DFT results

Formula; Symmetry; System; experiment; Theory; Result
HfZrSeS5; Pm; -; -; r2SCAN+rVV10 and r2SCAN; "largest longitudinal e 0.32 C/m²; largest longitudinal d 3.0 pC/N; largest shear d 3.9 pC/N; size of hydrostatic d 2.7 pC/N; largest longitudinal g 31.8 mV m/N; largest thickness coupling k2 1.0 %"
Ga4LaPt6; P-6m2, no. 187; -; -; r²SCAN; "reflectance (450 nm) 51 %; reflectance (550 nm) 52 %; reflectance (633 nm) 56 %; reflectance (650 nm) 56 %"
ordered Hf0.5Ti0.5Pd3; P4/mmm, no. 123; -; -; r²SCAN; "elastic constant (C11) 289 GPa; elastic constant (C12) 151 GPa; elastic constant (C13) 149 GPa; elastic constant (C33) 286 GPa; elastic constant (C44) 113 GPa; elastic constant (C66) 114 GPa"
AsB2Rh9Y3; P-3m1, no. 164; -; -; r²SCAN; "mean Bader basin volume (Y) 14.2 Å³; mean Bader basin volume (Rh) 18.7 Å³; mean Bader basin volume (B) 6.3 Å³; mean Bader basin volume (As) 13.4 Å³"
tetragonal BiBrO; P4/nmm, no. 129; -; formation enthalpy = -297 kJ/mol; LDA; formation energy -1.30 eV per atom
CaNa2O12V4; P4/nbm, no. 125; temp. 300 K; -; r²SCAN; "cubic forces at classical thermal displacements percent of harmonic 15; four phonon percent of heat carrying phonons scattering 16; tunnelling percent of conductivity 26"
Ba4Ga3Ge; Pmm2, no. 25; -; -; r²SCAN; "shear modulus 15.4 GPa; Young's modulus 38.2 GPa; Poisson ratio 0.24; density 4.91 g/cm³; hydrostatic bulk modulus 23.7 GPa; universal anisotropy index 0.83"
MgGe2I6; C2/m; sheet, 2 layers; -; r2SCAN+rVV10; cleavage energy 0.21 J/m²
Ba13P22Si6Sn8; I-42m, no. 121; -; -; r2SCAN+rVV10; "hole mass (in the ab plane) 1.8 m_e; hole mass (along c) 9.0 m_e"
Pt8Ti; I4/mmm, no. 139; -; volume = 14.96 Å³/atom (diffraction); PBEsol; volume 14.9 Å³ per atom
Al3Cu2Hf2NiTi; Amm2, no. 38; -; -; r²SCAN; bulk modulus 145 GPa
Ba5Bi2Si; Pnma, no. 62; -; -; r2SCAN+rVV10 shifted to the HSE06 gap; "calculated onset above band gap 0.07 eV; onset of direct absorption at 10 per μm 1.27 eV; direct absorption at 589 nm 42 per μm; efficiency of an ideal solar cell 0.5 μm thick by direct absorption 26.9 %"